DFT (r2SCAN) predicts that Zr3V4Fe2 [#2] has a plasma frequency of 2.66 eV, a rms Fermi velocity of 2.36 ×10⁵ m/s, a resistivity times mean free path of 19.2 ×10⁻¹⁶ Ω m², a lowest plasma frequency of 2.38 eV, a highest plasma frequency of 2.85 eV and a resistivity times mean free path along best axis of 16.8 ×10⁻¹⁶ Ω m².
HISS predicts that VAu4 [C2/m] has a density of states within about 0.4 eV of the Fermi level of 0.232 states/eV per atom and a largest spin moment on one atom of 2.648 μB. As measured, VAu4 (I4/m) has an ordered moment of 1 μB (for V, pulsed-field magnetization).
HSE06 + SOC predicts that Cu2HgSiTe3Se [#8] has a undoped Seebeck coefficient (best conducting, 300 K) of 15 μV/K, a undoped Seebeck coefficient (best conducting, 600 K) of -147 μV/K, a undoped Seebeck coefficient (best conducting, 900 K) of -171 μV/K, a undoped Seebeck coefficient (second, 300 K) of -453 μV/K, a undoped Seebeck coefficient (second, 600 K) of -276 μV/K and a undoped Seebeck coefficient (second, 900 K) of -201 μV/K.
DFT (r2SCAN) gives Ni6BP2 [#189] an electron phonon coupling lambda of 0.15, a three lowest branches share of lambda of 32 %, a superconducting temperature of 0.00 K, a superconducting temperature anisotropic of 0.00 K, a Sommerfeld coefficient with phonon enhancement of 5.2 mJ/(K² mol of formula units) and a states of both spins at Fermi level of 0.21 per eV per atom.
DFT (r2SCAN) predicts that C15 TaV2 has a plasma energy of 3.2 eV, a root mean square Fermi speed of 0.16 ×10⁶ m/s, a coupling weighted logarithmic mean phonon energy of 17 meV, a coupling weighted root mean square phonon energy of 22 meV, a lambda times mean square phonon energy of 550 meV² and a phonon energy below which half of lambda lies of 21 meV.
DFT (r2SCAN) predicts that Gd2Cu(SeO3)4 [P21/c] has an energy above hull of 0.0 meV/atom, a cohesive energy of 4.64 eV/atom and a density of 5.26 g/cm³.
r2SCAN+rVV10 gives MgZnTe2 [#160] a net magnetic moment of 0.0 μB/atom.
DFT (r2SCAN) gives NaPF6 [Fm-3m] an elastic constant (C11) of 69.2 GPa, an elastic constant (C12) of 5.8 GPa and an elastic constant (C44) of 4.6 GPa.